{"compound": "CrAsTe", "space_group": "P213, cubic", "system": "neutral Te-on-As antisite defect (Te_{As}), 24-atom cell", "method": "r²SCAN+rVV10", "computed largest gap near EF [eV]": 0.689, "computed E_LUMO − E_HOMO [eV]": 0.000}
{"compound": "Mg12La6Zn6AsP17", "space_group": "P31m, trigonal", "method": "DSH+SOC", "computed largest gap near EF [eV]": 1.092, "computed E_LUMO − E_HOMO [eV]": 1.092}
{"compound": "Sr2HgO2Br2", "space_group": "C2/m, monoclinic", "method": "DD-RSH-CAM", "computed largest gap near EF [eV]": 5.834, "computed E_LUMO − E_HOMO [eV]": 5.834}
{"compound": "CsAgSe4", "space_group": "P212121, orthorhombic", "method": "HSE06", "computed largest gap near EF [eV]": 2.160, "computed E_LUMO − E_HOMO [eV]": 2.160, "experimental value": "band gap 1.63 eV (optical diffuse reflectance)"}
{"compound": "Sr3CaO4", "space_group": "Cmmm, orthorhombic", "system": "Ba-for-Ca substitution (Ba_{Ca}), 1 in 4", "method": "PBEsol", "computed largest gap near EF [eV]": 2.954, "computed E_LUMO − E_HOMO [eV]": 2.954}
{"compound": "In2AlPSb2", "space_group": "P3m1, trigonal", "system": "neutral In-on-Al antisite defect (In_{Al}) (next to 4 Sb), 48-atom cell", "method": "HISS", "computed largest gap near EF [eV]": 0.306, "computed E_LUMO − E_HOMO [eV]": 0.306}
{"compound": "Y3ScO6", "space_group": "R-3", "system": "Ta substituting for Sc (site 2 of 2), 1 in 4", "method": "HSE06", "computed largest gap near EF [eV]": 4.470, "computed E_LUMO − E_HOMO [eV]": 1.242, "net spin magnetisation per cell [μB]": 2, "highest spin moment of any atom [μB]": 1.304}
{"compound": "delafossite CuAlO2", "space_group": "R-3m, rhombohedral", "system": "Ir-for-Cu substitution (Ir_{Cu}), 1 in 16", "method": "HSE06", "computed largest gap near EF [eV]": 1.717, "net spin magnetisation per cell [μB]": 2, "highest spin moment of any atom [μB]": 1.560}
{"compound": "Cs2Li2HfSe4", "space_group": "C222, orthorhombic", "system": "neutral Hf self-interstitial (Hf_{i}), 36-atom cell", "method": "HSE06+SOC", "computed largest gap near EF [eV]": 2.317, "computed E_LUMO − E_HOMO [eV]": 0.736}
{"compound": "CsRbCa2Bi2", "space_group": "P4mm, tetragonal", "system": "neutral Bi vacancy (V_{Bi}) (site 1 of 2), 24-atom cell", "method": "MS0", "remark": "doubtful: the moment doesn't fit the electron count, so bands are partly filled on this k-mesh", "computed largest gap near EF [eV]": 0.741, "computed E_LUMO − E_HOMO [eV]": 0.000}
{"compound": "Pb7S6Se", "space_group": "R-3, rhombohedral", "system": "neutral Se-on-S antisite defect (Se_{S}), 28-atom cell", "method": "r2SCAN", "computed largest gap near EF [eV]": 0.660, "computed E_LUMO − E_HOMO [eV]": 0.660}
{"compound": "ScSi2TaO8", "space_group": "I-4, tetragonal", "method": "HSE06", "computed largest gap near EF [eV]": 5.225, "computed E_LUMO − E_HOMO [eV]": 5.225}
{"compound": "Y3Sc2InN6", "space_group": "P2/m, monoclinic", "system": "neutral Sc-on-Y antisite defect (Sc_{Y}) (site 1 of 2), 24-atom cell", "method": "r2SCAN", "computed largest gap near EF [eV]": 0.843, "computed E_LUMO − E_HOMO [eV]": 0.843}
{"compound": "Cu2CdIn2Se5", "space_group": "P1, triclinic", "method": "HSE06", "computed largest gap near EF [eV]": 0.577, "computed E_LUMO − E_HOMO [eV]": 0.577}
{"compound": "t-Se", "system": "substitutional Mn atom (Mn_{Se}), 11.1% Mn", "method": "evGW0@r²SCAN", "remark": "doubtful", "computed largest gap near EF [eV]": 0.664, "computed E_LUMO − E_HOMO [eV]": 0.664, "experimental value": "undoped Se (grey (trigonal), P3121): band gap 1.8 eV"}
{"compound": "Mg3Zn4S2Se5", "space_group": "R3m, rhombohedral", "method": "HSE06", "computed largest gap near EF [eV]": 2.666, "computed E_LUMO − E_HOMO [eV]": 2.666}
{"compound": "Sn2Pt2S5Se3", "space_group": "P3m1, trigonal", "system": "neutral S vacancy (V_{S}) (site 1 of 5), 36-atom cell", "method": "r²SCAN+D3(BJ)", "computed largest gap near EF [eV]": 0.609, "computed E_LUMO − E_HOMO [eV]": 0.609}
{"compound": "CaC2-III", "space_group": "C2/m, monoclinic", "system": "Ge-for-C substitution (Ge_{C}) (4-fold site), 1 in 48", "method": "revPBE0", "computed largest gap near EF [eV]": 2.949, "computed E_LUMO − E_HOMO [eV]": 2.949}
{"compound": "AgCNS", "space_group": "Pnnm, orthorhombic", "system": "Se-for-N substitution (Se_{N}), 12.5% Se", "method": "HSEsol", "computed largest gap near EF [eV]": 1.897, "computed E_LUMO − E_HOMO [eV]": 1.897, "net spin magnetisation per cell [μB]": 1, "highest spin moment of any atom [μB]": 0.372, "experimental value": "AgCNS (C2/c): band gap 3.4 eV (powder, nanostructure, diffuse reflectance)"}
{"compound": "AsOF", "space_group": "Pna21, orthorhombic", "system": "Sn-for-As substitution (Sn_{As}), 1 in 8", "method": "GW (G0W0@r²SCAN)", "remark": "doubtful", "computed largest gap near EF [eV]": 2.983}
{"compound": "La3MnGaSe7", "space_group": "P63, hexagonal", "system": "Te-for-Se substitution (Te_{Se}) (site 2 of 3), 1 in 28", "method": "r2SCAN", "remark": "not the ground state", "computed largest gap near EF [eV]": 1.543, "computed E_LUMO − E_HOMO [eV]": 1.543}
{"compound": "ScVCr2O6", "space_group": "R3, rhombohedral", "system": "neutral Sc-on-vanadium antisite defect (Sc_{V}), 40-atom cell", "method": "HSE06", "computed largest gap near EF [eV]": 2.904, "computed E_LUMO − E_HOMO [eV]": 2.904, "net spin magnetisation per cell [μB]": 18, "highest spin moment of any atom [μB]": 2.593}
{"compound": "Pd2AgS3", "space_group": "P-3m1, trigonal", "system": "Cl-for-S substitution (Cl_{S}), 1 in 18", "method": "HSE06", "computed largest gap near EF [eV]": 0.435, "computed E_LUMO − E_HOMO [eV]": 0.000}
{"compound": "ZnSnPAs", "space_group": "I212121, orthorhombic", "method": "PBEsol", "computed largest gap near EF [eV]": 0.316, "computed E_LUMO − E_HOMO [eV]": 0.316}